Q: What does r²SCAN give for La3Ti2TaO11 (Pmc21)?
A: The shear modulus is 70.5 GPa, the Young's modulus is 181 GPa, the Poisson ratio is 0.29, the density is 6.51 g/cm³, the hydrostatic bulk modulus is 132 GPa and the universal anisotropy index is 0.83.

Task: estimate the r²SCAN+rVV10 result for amorphous Ge12Te70Se18 (remark: a learned potential made the glass).
Answer: density 5.321 g/cm³, Young's modulus 18.184 GPa, mean coordination 2.387, mean bond length 2.680 Å and formation energy 0.045 eV/atom

Q: What does r²SCAN give for Cd3BeO4 (Pmn21)?
A: The volume is 13.2 Å³ per atom.

Task: estimate the GGA-PBEsol result for the (0001) surface of La3Co3Sb (P63/m) (4.2 Å film).
Answer: work function 2.76 eV

Task: estimate the HSE06 result for NaMnCl$_{4}$ (C2/c).
Answer: theoretical layer band gap 2.76 eV

Task: estimate the HSE06 result for Rb$_{3}$Ca$_{2}$Br$_{3}$Cl$_{4}$ (Immm).
Answer: theoretical least direct gap 5.91 eV and theoretical band gap with spin-orbit coupling 5.64 eV

Q: What does PBEsol+DMFT at 600 K with a fixed double counting give for TcOsB$_{4}$ (P$\bar{6}$m2)?
A: The magnetic ions' share of the states at the poorer edge of the gap by DMFT, taken as 0 if there is no gap or a wide band sets it is 0.00 %.

Q: What does rMS-RPBEl give for CrNiP (P$\bar{6}$2m)?
A: The magnetic moment is 0.98 μB per atom.
In the lab, CrNiP (Pnma) shows a net moment of 0.272 μB/atom (with 9.7% by weight of a second CrNiP phase, at 4.2 K, from an Arrott plot of magnetisation, on a polycrystal).

Q: What does r²SCAN give for lanthanum zirconate (La$_{2}$Zr$_{2}$O$_{7}$) (C2/m)?
A: The mean phonon frequency (La) is 141 cm-1, the mean phonon frequency (Zr) is 240 cm-1 and the mean phonon frequency (O) is 377 cm-1.

Task: estimate the r²SCAN+DMFT at 600 K result for Cu5FeRh6O13 (P-6m2) (double counting: following, kelvin: 600).
Answer: magnetic ions' share of the states at the poorer edge of the gap by DMFT, taken as 0 if there is no gap or a wide band sets it 0.00 %

Q: What does GGA-PBEsol give for BaHgAsF (P4/nmm)?
A: The bulk modulus is 51 GPa.

Task: estimate the r²SCAN result for BaCa$_{2}$Au$_{4}$ (Immm).
Answer: elastic constant (C44) 23.9 GPa, elastic constant (C55) 14.6 GPa and elastic constant (C66) 27.7 GPa

Q: What does r²SCAN give for Ba$_{2}$Nb$_{5}$O$_{9}$ (P4/mmm)?
A: The root-mean-square Fermi velocity is 5.75 10⁵ m/s.

Q: What does r²SCAN+rVV10 give for monoclinic Ni$_{3}$Sn$_{4}$(001) on a cubic TiC(100) substrate?
A: The work of separation is 1.77 J/m², the shortest distance across is 1.97 Å and the contact potential is -0.201 eV.

Task: estimate the PBE0 result for hexagonal sodium antimonide (P6$_{3}$/mmc) (geometry from r2SCAN plus rVV10 nonlocal correlation).
Answer: theoretical least direct gap 1.60 eV
Experiment gives it a band gap of 1.1 eV (hexagonal, Na3As type, n-type).

Task: estimate the r²SCAN result for Sr$_{3}$Ce$_{2}$PaN$_{6}$ (C2/m).
Answer: rms displacement along one axis at 0 K (Sr) 0.040 Å, rms displacement along one axis at 0 K (Ce) 0.032 Å, rms displacement along one axis at 0 K (Pa) 0.025 Å and rms displacement along one axis at 0 K (N) 0.064 Å